Compound	Symmetry	Case	Functional	Remark	Volume per atom [Å³/atom]	experiment
disodium dimolybdate	No. 64	-	r2SCAN	-	14.2	-
magnesium metavanadate	No. 12	(001) in-plane biaxial strain of +1.6%	r2SCAN	doubtful: this method may have relaxed the cell to another structure than the given one	13.2	unstrained MgV2O6 (C2/m): volume 11.28 Å³/atom (diffraction)
SrCaMg3Ga	No. 160	-	rMS-RPBEl	-	28.5	-
Ge3Sn3C2	No. 8	-	PBEsol	-	20.1	-
SnCdTe2	P3m1	-	r2SCAN+rVV10	-	36.8	-
Cs2TmZn3F12	R-3m	-	r2SCAN	-	16.4	-
Ru5Pt4	No. 139	+3% axial strain in the [110] direction	vdW-DF3-opt1	-	14.4	-
Ti2CoPtNi2Zn2	No. 21	-	optPBE-vdW	-	13.3	-
La2PtTe	R3m	-	r2SCAN+rVV10	-	31.1	-
In2SnSiP4	No. 42	-	r2SCAN	-	23.6	-
γ′-Ni3Al	Pm-3m	+1.2% biaxial strain in the (110) plane	PBEsol	-	11.1	-
CdHgS2	No. 123	-	MACE-MPA-0 (machine-learned potential)	-	21.5	-